Experiments find that ZnH8C3N2O6 (Pna21, Z = 4, 200 K, diffraction) has a unit-cell volume of 771.4 Å³. Experiments find that BaNi12B6 (R-3m, hexagonal axes, 57 atoms per cell, diffraction) has a unit-cell volume of 607.3 Å³. Experiment gives Bi4Ge3O12 (eulytite, I-43d, 76 atoms per cell, 573 K, neutron diffraction) a unit-cell volume of 1171 Å³. Experiments find that SrPtIn2 (Cmcm, Z = 4, powder, X-ray diffraction) has a unit-cell volume of 384.5 Å³. Experiments find that C7H5Cl2O2Re (P21/m, 34 atoms per cell, 293 K, diffraction) has a unit-cell volume of 457.3 Å³. Experiments find that C10H8Cl2CoN2 (P-1, 46 atoms per cell, 180 K, diffraction) has a unit-cell volume of 527.2 Å³. Experiments find that HfC (B1, Fm-3m, Z = 4) has a unit-cell volume of 99.12 Å³. Experiment gives Sr (α, fcc, Fm-3m, 4 atoms per cell, 298 K, Debye-Scherrer X-ray diffraction) a unit-cell volume of 224.3 Å³.